Calculated properties

Electrons in BaLaAuS3 [Cmcm] was studied in HSE06+SOC, where its maximum power factor per unit relaxation time (PF/τ) for Seebeck magnitudes ≥ 100 μV/K at 300 K equals 4.9 ×10¹⁰ W/(m K² s). monoclinic Zr-Ti-Ir compound Zr₅TiIr₆ [C2/m] was studied in r2SCAN meta-GGA, where its average Bader charge of Zr equals 1.74 e, its average Bader charge of Ti equals 1.58 e and its average Bader charge of Ir equals -1.71 e. Antisite Rb on the Tm sublattice in rhombohedral RbTmO₂ (rubidium thulium oxide) [R3̄m] was studied in r2SCAN with HSE06 band edges (remark: further charges may be stable), where its 0–0 transition energy for electron capture starting from charge state -1 equals 3.42 eV, its relaxation energy for electron capture in charge state -1 equals 0.99 eV, its average phonon energy for electron capture in charge state -1 equals 35 meV, its S (Huang–Rhys, lower bound) for e⁻ capture at q = -1 equals 27.9, its classical barrier for electron capture by multiphonon emission at a center of charge -1 equals 1.50 eV and its luminescence peak if a centre of charge -1 captures an electron radiatively equals 2.43 eV. Within HSE06+SOC, mobile electrons in hexagonal LuPt₂B (lutetium platinum boride) [P6₂22] is found to have a peak relaxation-time-normalized power factor at 300 K of 4.9 ×10¹⁰ W/(m K² s), a peak relaxation-time-normalized power factor at 600 K of 15 ×10¹⁰ W/(m K² s) and a peak relaxation-time-normalized power factor at 900 K of 23 ×10¹⁰ W/(m K² s). Within r2SCAN meta-GGA, orthorhombic Mg₂PaPuO₈ (magnesium protactinium plutonium oxide) [Cmmm] is found to have a me* of 11.00 m_0. Hg6SeS5 [P1] was studied in DFT-LDA, where its me* equals 0.83 m_0. tetragonal Ba₂F₂S₂Zn [P4̄m2] was studied in r2SCAN meta-GGA, where its upper limit of the phonon spectrum equals 374 1/cm, its frequency of the uppermost LO branch as q → 0 equals 374 1/cm, its average phonon frequency ⟨ω⟩ equals 176 1/cm, its Debye temperature from the mean phonon frequency equals 337 K, its maximum phonon gap equals 0 1/cm and its zero-point energy equals 32.7 meV/atom. Within r2SCAN meta-GGA, Co in place of Ti at the interface of Ti5Si3(0001) on Si(111) (1.95×10¹⁴ per cm²) (remark: another sort of site lies lower; a nearly equal site gives another shift; an idealized interface; this method failed its lab check) is found to have a ΔSBH for electrons (doped − undoped) of -0.09 eV. hexagonal Dy-Cu-Pb compound DyCuPb [P6₃mc] was studied in r2SCAN meta-GGA, where its number of 6p electrons per lead atom in filled states equals 3.2 and its occupied Pb 6p band center relative to the Fermi level equals -2.74 eV. Within HSE06 hybrid DFT, hexagonal gallium monophosphide (biaxially strained by +3.6% in the (101̄0) plane) is found to have a theoretical minimum direct energy gap of 2.002 eV. As measured, GaP (P63mc) has a band gap of 2.19 eV (nanostructure, film, 10 K, photoluminescence excitation). Within r2SCAN meta-GGA, BaRh6As4 [P-6m2] is found to have a CIELAB lightness L* of 78, an a* of -4, a yellowness (b*) of 2 and a C* value in CIELAB color space of 4. Within r2SCAN meta-GGA, monoclinic Mg-Pt-Sn compound MgPt₂Sn₂ [C2/m] is found to have a mean Bader atomic volume of magnesium of 8.1 Å³, a mean Bader atomic volume of platinum of 28.2 Å³ and a mean Bader atomic volume of tin of 22.6 Å³. Within r2SCAN+rVV10, Zr2GaTe [Cmcm] is found to have a Zr-4d N(EF) per eV per Zr atom of 0.59, a Ga-4s N(EF) per eV per Ga atom of 0.006, a Ga-4p N(EF) per eV per Ga atom of 0.095, a Te-5s N(EF) per eV per Te atom of 0.008 and a Te-5p N(EF) per eV per Te atom of 0.062. Sc2SiGeO7 [Cm] was studied in r2SCAN meta-GGA (remark: doubtful: the cell and its end members may not have kept one structure), where its excess enthalpy over a mechanical mixture of C2/m Sc₂Si₂O₇ and C2/m Sc₂Ge₂O₇ equals 4.904 meV/atom. a GaN channel with a Hf₀.₅Si₀.₅O₁.₄₅N₀.₃₆ dielectric was studied in r2SCAN with hybrid band edges (remark: a learned potential made the glass), where its hole barrier height equals -0.0130 eV. cubic Cu₃WO₆ (copper tungsten oxide) [Ia3̄] was studied in r2SCAN+U, where its bulk modulus K equals 182 GPa. monoclinic Bi₂CoPdO₆ (bismuth cobalt palladium oxide) [P2₁/c] was studied in r2SCAN+U, where its ΔE_hull equals 53 meV/atom, its density equals 9.15 g/cm3 and its formation energy E_f calculated with spin–orbit coupling (SOC) equals -1.029 eV per atom. Within PET-MAD-S 1.6 (machine-learned potential), rhombohedral SnZrCl₆ (tin zirconium chloride) [R3̄] (ε_[0001] = -0.8%, uniaxial) (remark: without LO-TO splitting) is found to have a highest-frequency Γ mode without LO–TO splitting of 323 1/cm. Within r2SCAN meta-GGA, Ba8Sr3CaW4O24 [P-1] is found to have an effective mass of electrons (15° from the normal to the a–c plane) of 0.69 m_0, an effective mass mn* for electrons 9° away from [101] of 0.82 m_0 and an effective mass mn* for electrons 26° away from [101̄] of 1.6 m_0. monoclinic Sr₂RhF₇ (strontium rhodium fluoride) [P2₁/c] (temp. 300 K) was studied in r2SCAN meta-GGA, where its frequency ω at which the normalized cumulative κL of 100 nm grains reaches 50% equals 44 1/cm and its frequency ω at which the normalized cumulative κL of 100 nm grains reaches 90% equals 149 1/cm. orthorhombic Ba₂AlSi (barium aluminum silicide) [Amm2] was studied in r2SCAN meta-GGA, where its bulk modulus K equals 29 GPa. Within r2SCAN meta-GGA, monoclinic Be₇Cr₁₄Ni₈O₄₀Sn₂ [Pm] is found to have a total magnetic moment per atom of 0.20 Bohr magnetons per atom. BaSr2Cd2O5 [C2/m] was studied in WC, where its theoretical energy band gap equals 1.72 eV. Within SevenNet-0 (machine-learned potential), monoclinic Ti-Pt-Au compound TiPt₄Au₄ [Cm] is found to have a bulk modulus K of 184 GPa.